When orthorhombic Pt2Pd5Fe (Pbam) is calculated with r2SCAN, the energy above hull is 8 meV/atom, the cohesive energy is 4.71 eV/atom, the states at Fermi level is 0.86 per eV per atom, the unenhanced Sommerfeld coefficient is 16.24 mJ/(mol K²), the density is 13.77 g/cm³ and the formation energy with spin-orbit coupling is -0.135 eV/atom.

When Ag9In4 with zinc occupying 7 out of 36 silver sites is calculated with r2SCAN, the volume change on forming from the elements is -5.64 %, the heat of formation is -0.0316 eV/atom and the energy above competing phases is 0.018 eV/atom.

When orthorhombic CrNbGe (Pnma) is calculated with r2SCAN, the energy above hull is 0.0 meV/atom, the cohesive energy is 4.93 eV/atom, the states at Fermi level is 0.24 per eV per atom, the unenhanced Sommerfeld coefficient is 1.71 mJ/(mol K²) and the density is 7.77 g/cm³.

We ran r2SCAN on cubic Ti2AgS4 (Fd-3m) and found that its energy above hull is 23 meV/atom, its cohesive energy is 4.70 eV/atom, its states at Fermi level is 0.38 per eV per atom, its unenhanced Sommerfeld coefficient is 6.30 mJ/(mol K²) and its density is 4.02 g/cm³.

We ran r2SCAN on tetragonal Cu3Si (I4/mmm) and found that its energy above hull is 35 meV/atom, its cohesive energy is 4.13 eV/atom, its states at Fermi level is 0.23 per eV per atom, its unenhanced Sommerfeld coefficient is 2.16 mJ/(mol K²) and its density is 7.83 g/cm³.

When the (001) facet of tetragonal MoTa4 (I4/mmm) (8.2 Å film) is calculated with PBEsol+DMFT, the electronic heat capacity coefficient γ is 9.830 mJ/(mol K²).

We ran r2SCAN on cubic AlRuFeNb (F-43m) and found that its isochoric heat capacity (50 K) is 9.6 J/(mol K), its isochoric heat capacity (100 K) is 42.4 J/(mol K), its isochoric heat capacity (200 K) is 77.6 J/(mol K), its isochoric heat capacity (298 K) is 88.8 J/(mol K), its isochoric heat capacity (600 K) is 96.8 J/(mol K) and its isochoric heat capacity (1000 K) is 98.8 J/(mol K).

When monoclinic Al9Pt3Y2 (C2/c) is calculated with r2SCAN, the energy above hull is 41 meV/atom, the cohesive energy is 5.02 eV/atom, the states at Fermi level is 0.25 per eV per atom, the unenhanced Sommerfeld coefficient is 8.3 mJ/(mol K²), the density is 7.09 g/cm³ and the formation energy with spin-orbit coupling is -0.901 eV/atom.

When hexagonal In3CuSc8 (P63mc) is calculated with r2SCAN, the energy above hull is 9 meV/atom, the cohesive energy is 4.01 eV/atom, the states at Fermi level is 0.74 per eV per atom, the unenhanced Sommerfeld coefficient is 20.9 mJ/(mol K²) and the density is 4.78 g/cm³.

When YAB (YAl3(BO3)4) (R32) is calculated with r2SCAN, the volume at 300 K is 9.09 Å³/atom, the density at 300 K is 3.70 g/cm³, the static bulk modulus is 196 GPa, the bulk modulus at 0 K is 190 GPa, the bulk modulus at 300 K is 189 GPa and the heat capacity at constant pressure at 300 K is 294 J/(mol K). Experimentally, it has a volume of 9.03 Å³/atom (diffraction), a density of 3.72 g/cm³ (huntite type, single crystal) and a heat capacity of 274 J/(mol K) (single crystal, 298 K).

When ScV6Sn6 (P6/mmm) is calculated with r2SCAN, the energy above hull is 0.0 meV/atom, the cohesive energy is 4.21 eV/atom, the states at Fermi level is 0.30 per eV per atom, the unenhanced Sommerfeld coefficient is 9.2 mJ/(mol K²), the density is 7.50 g/cm³ and the formation energy with spin-orbit coupling is -0.236 eV/atom.

When tetragonal InAg4Mg5 (P4/mmm) is calculated with r2SCAN, the energy above hull is 3 meV/atom, the cohesive energy is 2.44 eV/atom, the states at Fermi level is 0.29 per eV per atom, the unenhanced Sommerfeld coefficient is 6.8 mJ/(mol K²) and the density is 5.85 g/cm³.

We ran r2SCAN on trigonal AlInTeO6 (P-31c) and found that its vibrational entropy (50 K) is 5.4 J/(mol K), its vibrational entropy (100 K) is 27.0 J/(mol K), its vibrational entropy (200 K) is 82.8 J/(mol K), its vibrational entropy (298 K) is 136.8 J/(mol K), its vibrational entropy (600 K) is 264.6 J/(mol K) and its vibrational entropy (1000 K) is 371.7 J/(mol K).

We ran r2SCAN on BaAu3 (Pmmm) and found that its energy above hull is 40 meV/atom, its cohesive energy is 3.69 eV/atom, its states at Fermi level is 0.24 per eV per atom, its unenhanced Sommerfeld coefficient is 2.32 mJ/(mol K²), its density is 10.85 g/cm³ and its formation energy with spin-orbit coupling is -0.600 eV/atom.

When LaInTeO6 (P-31c) is calculated with r2SCAN, the isochoric heat capacity (50 K) is 32.4 J/(mol K), the isochoric heat capacity (100 K) is 74.7 J/(mol K), the isochoric heat capacity (200 K) is 136.8 J/(mol K), the isochoric heat capacity (298 K) is 171.9 J/(mol K), the isochoric heat capacity (600 K) is 207.9 J/(mol K) and the isochoric heat capacity (1000 K) is 218.7 J/(mol K).

When monoclinic PdCa2Si2 (C2/m) is calculated with r2SCAN, the energy above hull is 25 meV/atom, the cohesive energy is 4.24 eV/atom, the states at Fermi level is 0.40 per eV per atom, the unenhanced Sommerfeld coefficient is 4.65 mJ/(mol K²) and the density is 3.87 g/cm³.